DFT results

Calculations on SbP₃ [R32, no. 155] (on the lattice of AsP3) with r2SCAN meta-GGA yield a DOS within ~0.2 eV of E_F of 0.394 states/eV per atom and a mean carrier speed at the Fermi energy of 4.545 10⁵ m/s.
Calculations on Sc₃Cu [Cmcm, no. 63] with GGA-PBEsol yield a DOS within ~0.2 eV of E_F of 1.434 states/eV per atom.
With HSE06 hybrid DFT, we obtain for V₅RuGe₂ [P4̄m2, no. 115] (-2.4% uniaxial strain along [100]) a DOS within ~0.2 eV of E_F of 0.372 states/eV per atom, a strain energy E_s of 8.630 meV per atom and a uniaxial tensile stress (negative in compression) of -9.208 GPa.
With GGA-PBEsol, we obtain for NiSi [Pmmn] (+3.38% shear strain between [001] and [010]) a DOS within ~0.2 eV of E_F of 0.280 states/eV per atom, a mean carrier speed at the Fermi energy of 5.865 10⁵ m/s, a strain energy E_s of 5.214 meV per atom and a tangential stress of 4.389 GPa.
Calculations on L12 Fe₃Ge with GGA-PBEsol yield a DOS within ~0.2 eV of E_F of 0.770 states/eV per atom, a mean carrier speed at the Fermi energy of 2.393 10⁵ m/s, a DOS spin polarization near E_F of -65.52 %, a highest spin moment of any atom of 2.107 Bohr magnetons, a MAE (positive for easy axis) of 0.000 meV per atom and a uniaxial magnetocrystalline anisotropy constant K_u (positive for easy axis) of 0.000 MJ/m³. Experiment gives it an ordered moment of 2.2 μB (for Fe, by magnetisation measurements).
Calculations on Fe₆IrAl [R3̄m, no. 166] with HSE06 hybrid DFT yield a DOS within ~0.2 eV of E_F of 0.193 states/eV per atom, a DOS spin polarization near E_F of 39.96 % and a highest spin moment of any atom of 3.291 Bohr magnetons.
With rev-vdW-DF2, we obtain for Lu₃ScGe₄ [Cm, no. 8] (+2% biaxial strain in the (010) plane) a DOS within ~0.2 eV of E_F of 0.455 states/eV per atom.
With HSE06 hybrid DFT, we obtain for Al₅N₂As₂Sb [Cm, no. 8] a DOS within ~0.2 eV of E_F of 0.069 states/eV per atom.
With optB88-vdW, we obtain for TiIr₄Ge₃ [I4/mmm, no. 139] a DOS within ~0.2 eV of E_F of 0.859 states/eV per atom.
Calculations on Ta₂Mn₃Ge [R3̄m, no. 166] (spins parallel) with AM05 yield a DOS within ~0.2 eV of E_F of 0.960 states/eV per atom, a DOS spin polarization near E_F of 57.66 % and a highest spin moment of any atom of 1.060 Bohr magnetons.
Calculations on Ba₂SnGe [Amm2, no. 38] with HSEsol yield a DOS within ~0.2 eV of E_F of 0.269 states/eV per atom, a mean carrier speed at the Fermi energy of 3.067 10⁵ m/s, an isotropic shear modulus μ (Hill approximation) of 20.45 GPa, an isotropic Young's modulus in the Voigt–Reuss–Hill (VRH) scheme of 51.08 GPa, a polycrystalline Poisson's ratio ν (Hill average) of 0.249 and an aggregate compressional wave velocity V_P of 3.337 km/s.
Calculations on ZrTa₃Ge₂ [Fmm2, no. 42] with GGA-PBEsol yield a DOS within ~0.2 eV of E_F of 0.569 states/eV per atom.
With r²SCAN+rVV10, we obtain for AgCu₂AlTe₄ [I4̄2m, no. 121] a DOS within ~0.2 eV of E_F of 0.622 states/eV per atom.
With GGA-PBEsol, we obtain for Hf₂Ir [I4/mcm, no. 140] a DOS within ~0.2 eV of E_F of 0.966 states/eV per atom, an isotropically averaged Drude plasma energy of 3.478 eV, an intraband plasma energy for polarisation parallel to the basal plane of 3.552 eV, an unscreened plasma frequency along c of 3.324 eV, an orientation-averaged ρλ product of 14.31 10⁻¹⁶ Ω m² and a basal-plane ρλ of 14.30 10⁻¹⁶ Ω m².
With GGA-PBEsol, we obtain for PdGeTe [Pmn2₁, no. 31] a DOS within ~0.2 eV of E_F of 0.367 states/eV per atom, an isotropic shear modulus μ (Hill approximation) of 32.85 GPa, an isotropic Young's modulus in the Voigt–Reuss–Hill (VRH) scheme of 88.79 GPa, an isotropically averaged Drude plasma energy of 3.422 eV, an orientation-averaged ρλ product of 22.61 10⁻¹⁶ Ω m² and a polycrystalline Poisson's ratio ν (Hill average) of 0.352.
With r2SCAN meta-GGA, we obtain for VBiO₃ [Pm3̄m, no. 221] (remark: not the ground state) a DOS within ~0.2 eV of E_F of 0.706 states/eV per atom, a DOS spin polarization near E_F of 80.67 % and a highest spin moment of any atom of 1.407 Bohr magnetons.
Calculations on thallium cobalt trichloride (TlCoCl₃) [P6₃/mmc, no. 194] (-2.4% biaxial strain in the (10-10) plane, other dimensions held) with TM yield a DOS within ~0.2 eV of E_F of 0.431 states/eV per atom, a DOS spin polarization near E_F of 13.59 % and a highest spin moment of any atom of 2.208 Bohr magnetons.
Calculations on L12 CrPt3 [Pm-3m] (+3% biaxial strain in the (110) plane) with r2SCAN meta-GGA yield a DOS within ~0.2 eV of E_F of 1.220 states/eV per atom, a mean carrier speed at the Fermi energy of 3.291 10⁵ m/s, a DOS spin polarization near E_F of 50.08 % and a highest spin moment of any atom of 2.995 Bohr magnetons. In experiments on unstrained CrPt3 (Pm-3m), the ordered moment is 2.22 μB (for Cr, 300 K, ordered alloy).
With HSE06 hybrid DFT, we obtain for BaPt3Cu2 [P6/mmm] a DOS within ~0.2 eV of E_F of 0.215 states/eV per atom, an isotropic shear modulus μ (Hill approximation) of 61.57 GPa, an isotropic Young's modulus in the Voigt–Reuss–Hill (VRH) scheme of 159.4 GPa, an elastic tensor component C11 of 216.3 GPa, an elastic tensor component C12 of 91.14 GPa and an elastic tensor component C13 of 79.25 GPa.
Calculations on Mn2CoPt2Pd3 [Amm2] with GGA-PBEsol yield a DOS within ~0.2 eV of E_F of 1.084 states/eV per atom, a DOS spin polarization near E_F of -8.22 % and a highest spin moment of any atom of 3.624 Bohr magnetons.
With r2SCAN meta-GGA, we obtain for BSi₂Sb [I4̄2d, no. 122] a DOS within ~0.2 eV of E_F of 0.041 states/eV per atom, an isotropic shear modulus μ (Hill approximation) of 76.09 GPa, an isotropic Young's modulus in the Voigt–Reuss–Hill (VRH) scheme of 181.2 GPa, an elastic tensor component C11 of 181.0 GPa, an elastic tensor component C12 of 54.41 GPa and an elastic tensor component C13 of 60.46 GPa.
Calculations on a (1 1 0)-oriented Y₂IrIn surface [P4/mmm, no. 123] (12.1 Å film) with r2SCAN meta-GGA (remark: doubtful) yield a DOS within ~0.2 eV of E_F of 0.564 states/eV per atom.
With BEEF-vdW, we obtain for HfCo₃B [Pm3̄m, no. 221] (remark: doubtful: the average over energy may be far from the value at the Fermi level itself, and can even change the other way) a DOS within ~0.2 eV of E_F of 0.331 states/eV per atom.
With GGA-PBEsol, we obtain for MoRu5 [Cmmm] a DOS within ~0.2 eV of E_F of 1.086 states/eV per atom.
Calculations on a (1 1 0)-oriented TiMo₃ surface [Fm3̄m, no. 225] (6.6 Å film) with DFT-LDA yield a DOS within ~0.2 eV of E_F of 1.206 states/eV per atom.
With r²SCAN+SOC, we obtain for B2 CoFe [Pm-3m] (-3% biaxial strain in the (111) plane) a DOS within ~0.2 eV of E_F of 0.421 states/eV per atom, a highest spin moment of any atom of 2.981 Bohr magnetons and a largest orbital moment magnitude on any atom of 0.057 Bohr magnetons. As measured, unstrained CoFe (Pm-3m) has an ordered moment of 2.8 μB (for Fe, ordered alloy, approximate, neutron diffraction and magnetization).
Calculations on Sr₂Pt₂Al [Immm, no. 71] with SCAN yield a DOS within ~0.2 eV of E_F of 0.399 states/eV per atom.
Calculations on CoPd₅ [Cmmm, no. 65] with GGA-PBEsol yield a DOS within ~0.2 eV of E_F of 1.408 states/eV per atom, a DOS spin polarization near E_F of -53.95 %, an isotropic shear modulus μ (Hill approximation) of 76.50 GPa, an isotropic Young's modulus in the Voigt–Reuss–Hill (VRH) scheme of 204.1 GPa, a highest spin moment of any atom of 2.159 Bohr magnetons and a polycrystalline Poisson's ratio ν (Hill average) of 0.334.
Calculations on ScCuMnGe₂ [I4̄m2, no. 119] with PBEsol+SOC yield a DOS within ~0.2 eV of E_F of 0.593 states/eV per atom, a highest spin moment of any atom of 2.662 Bohr magnetons and a largest orbital moment magnitude on any atom of 0.010 Bohr magnetons.
With DFT-LDA, we obtain for Cd₃HgO₄ [Pm3̄m, no. 221] a DOS within ~0.2 eV of E_F of 0.110 states/eV per atom.
Calculations on NbAuLi [Cmme, no. 67] (at 12 GPa) with HSE06 hybrid DFT yield a DOS within ~0.2 eV of E_F of 0.390 states/eV per atom.
With r²SCAN+rVV10, we obtain for In₄SSe₃Te₂ [R3m, no. 160] a DOS within ~0.2 eV of E_F of 0.165 states/eV per atom.